Computed values

With PBEsol, we obtain for M'-YTaO₄ (space group No. 13) a lattice constant a of 5.105 angstrom, a cell length b of 5.422 angstrom, a c of 5.287 angstrom, a mass per unit volume of 7.630 g cm⁻³, an average nearest-neighbor distance of 1.978 angstrom and a β (conventional cell) of 96.73 °. When YTaO4 (P2/c) is measured, a = 5.295, b = 5.46, c = 5.108 Å (M' monoclinic, 300 K, P2/a setting, powder XRD, on the paper's own axes). When YTaO4 (M' monoclinic, P2/c) is measured, the density is 7.55 g/cm³ (lightly doped phosphor).
With PBEsol, we obtain for an In-for-Si substitution (InSi) in zinc-blende Si₀.₅Ge₀.₅ (12.5% In-doped) a lattice constant a of 5.607 angstrom, a mean dopant–neighbour distance over the 4 closest atoms of 2.535 angstrom and a ΔV_atom/V_atom of 3.658 %.
Calculations on L11 PtCu (space group R-3m) (at 5 GPa) with PBEsol yield a lattice constant a of 2.687 angstrom, a c of 12.60 angstrom, a mass per unit volume of 16.36 g cm⁻³, an average nearest-neighbor distance of 2.610 angstrom, a min. Pt–1NN distance of 2.610 angstrom and a maximum first-shell Pt–neighbour separation r_max of 2.687 angstrom. Experimentally, PtCu (hongshiite, R-3m) at ambient pressure has a density of 15.63 g/cm³. Experimentally, PtCu (L1_1 (rhombohedral, ordered), R-3m) at ambient pressure has a = 2.7, c = 12.9 Å.
With PBEsol, we obtain for B₂AsSb (space group No. 160) (at a pressure of 4 GPa) a lattice constant a of 3.508 angstrom, a c of 17.23 angstrom, a mass per unit volume of 5.921 g cm⁻³, an average nearest-neighbor distance of 2.094 angstrom, a min. As–1NN distance of 2.034 angstrom and a maximum first-shell As–neighbour separation r_max of 2.125 angstrom.